Calculated properties

NaCd2InTe4 [I-42m]
functional: r2SCAN+rVV10
magnetization M: 0.0 μB per atom

ordered Hg0.25Cd0.75S [P-43m]
functional: r2SCAN+rVV10
average second-order on-site IFC of Hg atoms: 70 N/m
average second-order on-site IFC of Cd atoms: 97 N/m
average second-order on-site IFC of S atoms: 126 N/m

Y3Ni2Rh4 [P-1]
functional: r2SCAN meta-GGA
Fermi-level DOS projected onto Y 4d orbitals (per eV per Y atom): 0.48
Fermi-level DOS projected onto Ni 3d orbitals (per eV per Ni atom): 0.85
Fermi-level DOS projected onto Rh 4d orbitals (per eV per Rh atom): 0.63

Cd3SeS2 [Fdd2]
functional: r2SCAN+rVV10 and r2SCAN
remark: signs depend on the cell's orientation
piezoelectric modulus e15: -0.30 C m⁻²
piezoelectric modulus e24: 0.30 C m⁻²
piezoelectric modulus e31: -0.29 C m⁻²
piezoelectric modulus e32: 0.30 C m⁻²
piezoelectric modulus e33: 0.00 C m⁻²

CoPtSn4 [P4/mmm]
functional: r2SCAN meta-GGA
n(Co 3d) per atom summed over filled states: 8.1
E_F-referenced center of mass of the occupied Co 3d partial DOS: -1.53 eV
n(Pt 5d) per atom summed over filled states: 9.0
E_F-referenced center of mass of the occupied Pt 5d partial DOS: -4.12 eV
n(Sn 5s) per atom summed over filled states: 1.4
E_F-referenced center of mass of the occupied Sn 5s partial DOS: -7.79 eV

CaLaNi [Cmcm]
functional: r2SCAN meta-GGA
formation energy per atom: -0.2 eV per atom

ordered Cs0.25K0.75HS [R3m]
functional: DFT (PBEsol)
formation energy per atom: -0.8 eV per atom

MgCr2O4 [Cmcm]
functional: PBE+D3
computed minimum direct band gap: 1.56 eV
lab value: MgCr2O4 (Fd-3m): optical gap 1.95 eV (nanostructure, diffuse reflectance)

AlZr4Se8 [F-43m]
functional: r2SCAN meta-GGA
modulus of rigidity (G): 27 GPa
Young's modulus of elasticity: 71 GPa

K2NiF4-type Sr2VO4
functional: r2SCAN+U
F_vib(50 K): 56 meV atom⁻¹
F_vib(100 K): 54 meV atom⁻¹
F_vib(200 K): 44 meV atom⁻¹
F_vib(298 K): 24 meV atom⁻¹
F_vib(600 K): -72 meV atom⁻¹
F_vib(1000 K): -258 meV atom⁻¹

cubic BaF2(111)/cubic TiC(100) interface
functional: r2SCAN+rVV10
remark: an idealized interface; this method failed its lab check
relaxed-ion inverse interface capacitance: 0.2 m²/F
ΔEOT (relaxed ions): 0.1 Å

IrPTe [P213]
functional: HSE06 + SOC
S_undoped(900 K): 304 μV K⁻¹

Ti(PO4)F [C2/c]
functional: r2SCAN meta-GGA
frequency ω of the strongest infrared-active mode: 995 cm^-1
intensity of the strongest IR band: 2560 km/mol
total integrated IR intensity: 11110 km/mol
ω_LO,max: 1214 cm^-1

TaAg2Ga3 [P4mm], fixed TaAg2Al3 cell
functional: DFT (PBEsol)
lowest q = 0 optical phonon frequency ν_opt (minus sign if imaginary): 24.16 cm^-1

Cu2SnO3 [Imm2]
functional: r2SCAN + SOC
remark: The undoped crystal's own electrons and holes change the coefficient by 10 μV/K or more up to 10²¹ per cm³ at 300 K, up to 10²¹ at 600 K and up to 10²¹ at 900 K, and the second set's often at heavier doping and lower temperature too. Those values, of which some even have their sign reversed, hang on the overlap, and on giving electrons and holes the same relaxation time. r2SCAN can close a real gap. HSE06 gives these bands no gap
undoped conductivity σ divided by scattering time τ at room temperature: 15 ×10¹⁸ per Ω m s
undoped conductivity σ divided by scattering time τ at 600 K: 20 ×10¹⁸ per Ω m s
undoped conductivity σ divided by scattering time τ at 900 K: 26 ×10¹⁸ per Ω m s

TiGeTe6 [C2/m], at 300 kelvin
functional: r2SCAN+rVV10
median group speed of heat-carrying modes in the direction of poorest heat conduction: 1.0 km s⁻¹
median τ of heat-carrying phonons along the direction of lowest κ: 59 ps

Ba2DyReO6 [Fm-3m]
functional: r2SCAN meta-GGA
colour parameter L*: 37
a* (CIELAB colour): -4
b* value: -12
CIELAB chroma C*: 12

MnP-type PdSn
functional: rev-vdW-DF2
density of states within about 0.2 eV of the Fermi energy: 0.266 states/eV per atom

double perovskite Sr2DyNbO6
functional: r2SCAN meta-GGA
VB1–VB2 splitting: 0.00 eV

Ca3PtAl3Ge2 [P-62m]
functional: r2SCAN meta-GGA
plasma frequency: 3.31 eV
rms electron group velocity at E_F: 5.25 ×10⁵ m/s
λ × ρ_0: 26.2 ×10⁻¹⁶ Ω m²
ω_p,min: 2.89 eV
largest intraband plasma frequency: 3.49 eV
resistivity–mean free path product along the best axis: 24.2 ×10⁻¹⁶ Ω m²

Mg3Au4In [P4/mmm]
functional: r2SCAN meta-GGA
stiffness coefficient c11: 152 GPa
stiffness coefficient c12: 46.2 GPa
stiffness coefficient c13: 87.4 GPa
stiffness coefficient c33: 113 GPa
stiffness coefficient c44: 47.2 GPa
stiffness coefficient c66: 9.9 GPa

Cu3AuS2 [R-3m]
functional: r2SCAN meta-GGA
computed minimum direct band gap: 1.78 eV
computed E_g (with SOC): 1.56 eV

La3PdPt2In3 [P-62m]
functional: r2SCAN meta-GGA
colour parameter L*: 77
a* (CIELAB colour): 2
b* value: 9
CIELAB chroma C*: 9

YMg2Au [Cmcm]
functional: r2SCAN meta-GGA
electric field gradient V_zz at Y: 6.26 ×10²¹ V/m²
Y quadrupolar asymmetry parameter η_Q: 0.24
electric field gradient V_zz at Mg: -0.81 ×10²¹ V/m²
Mg quadrupolar asymmetry parameter η_Q: 0.76
magnitude of e²qQ/h at the Mg site: 3.88 MHz
highest zero-field quadrupole resonance frequency of the Mg nuclei: 1.07 MHz